First-principles data

When Fe14Si4Te5 (Cmmm) is calculated with r2SCAN meta-GGA, the magnetic moment per atom is 0.00 μB per atom.
When IrZnSbSeS (Pca21) is calculated with r²SCAN+rVV10, the magnetic moment per atom is 0.00 μB per atom.
We ran GGA-PBEsol on Ni6FeHf (P4/mmm) and found that its magnetic moment per atom is 0.59 μB per atom.
When InCr4GeC2 (P-6m2) is calculated with r2SCAN meta-GGA, the magnetic moment per atom is 0.03 μB per atom.
We ran rVV10 on oxygen (P42/mnm) (at 4.5 GPa) and found that its magnetic moment per atom is 1.00 μB per atom.
Experimentally, Re2CoBa4O12 (R-3m) has a saturation moment per atom of 0.08421 μB (powder, 1.8 K, SQUID saturation magnetization). We ran r²SCAN+U on Re2CoBa4O12 (R-3m) and found that its magnetic moment per atom is 0.16 μB per atom.
We ran GGA-PBEsol on the (110) surface of TiCrMnAl (F-43m) (8.4 Å film) and found that its magnetic moment per atom is 1.01 μB per atom.
We ran r2SCAN meta-GGA on Bi4Sn2Cu2Sr (P2/m) and found that its magnetic moment per atom is 0.00 μB per atom.
When MnYNaBr6 (P-31c) is calculated with r²SCAN+U+rVV10, the magnetic moment per atom is 0.00 μB per atom.
When BiFeO3 (perovskite) is measured, the saturation moment per atom is 0.01 μB (in a saturating field, 5 K, weak ferromagnetism of canted antiferromagnet, epitaxial film, SQUID magnetometry). We ran GGA-PBEsol on rhombohedral BFO (R3c) (-3% biaxial strain in the (0001) plane) and found that its magnetic moment per atom is 0.00 μB per atom.
We ran r²SCAN+U on Cu2TlNaF8 (I422) and found that its magnetic moment per atom is 0.00 μB per atom.
When RhVTi2 (P4/mmm) is calculated with r2SCAN meta-GGA, the magnetic moment per atom is 0.00 μB per atom.
We ran r2SCAN meta-GGA on HgCuCs2F6 (I4/mmm) and found that its magnetic moment per atom is 0.10 μB per atom.
When Cd2Ba3As4 (C2/m) is calculated with r2SCAN meta-GGA, the magnetic moment per atom is 0.00 μB per atom.
In experiments on MnFe2O4 (spinel, Fd-3m), the saturation moment per atom is 0.657 μB (0 K). When Mn ferrite (Pc) is calculated with r²SCAN+U, the magnetic moment per atom is 0.00 μB per atom.
When MoSCl3 (C2/c) is calculated with r²SCAN+U+rVV10, the magnetic moment per atom is 0.00 μB per atom.
When AlNi2Si3 (P-4m2) is calculated with r2SCAN meta-GGA, the magnetic moment per atom is 0.00 μB per atom.
When AgPd6Mn2 (C2/m) is calculated with r²SCAN+rVV10 (remark: not the ground state), the magnetic moment per atom is 1.09 μB per atom.
When CrFe3 (R-3m) is calculated with r2SCAN meta-GGA (remark: doubtful), the magnetic moment per atom is 1.50 μB per atom.
When FeRuP2 (P21/m) (+1% biaxial strain in the (001) plane) is calculated with r2SCAN meta-GGA, the magnetic moment per atom is 0.11 μB per atom.
We ran r2SCAN meta-GGA on AlGa2V8 (C2/m) and found that its magnetic moment per atom is 0.00 μB per atom.
We ran r²SCAN+U on Au2CuO4 (P21/c) and found that its magnetic moment per atom is 0.00 μB per atom.
When AlSr3LiAs2Se2 (P2/m) is calculated with r2SCAN meta-GGA, the magnetic moment per atom is 0.00 μB per atom.
When WNH3O3 (P1) is calculated with r²SCAN+rVV10, the magnetic moment per atom is 0.00 μB per atom.
When ScBr2 (P63/mmc) is calculated with r²SCAN+D4 (remark: the magnetic order is undecided), the magnetic moment per atom is 0.00 μB per atom.
We ran r2SCAN meta-GGA on Ga2Ir2CoTi2Mg (P-4m2) and found that its magnetic moment per atom is 0.00 μB per atom.
We ran r2SCAN meta-GGA on Al12Pt6Li2K (R-3m) and found that its magnetic moment per atom is 0.00 μB per atom.
When tau4-Al3FeSi2 (Pbcn) is calculated with r2SCAN meta-GGA, the magnetic moment per atom is 0.00 μB per atom.
When HfSe5 (Cmcm) is calculated with vdW-DF3-opt2, the magnetic moment per atom is 0.00 μB per atom.
We ran r²SCAN+U on plutonium(III) orthophosphate (P21/c) and found that its magnetic moment per atom is 0.00 μB per atom.
We ran r²SCAN+rVV10 on IrHCl6 (C2/m) and found that its magnetic moment per atom is 0.00 μB per atom.
We ran r²SCAN+SOC on AlPdRuMn (F-43m) (remark: not the ground state) and found that its magnetic moment per atom is 1.04 μB per atom.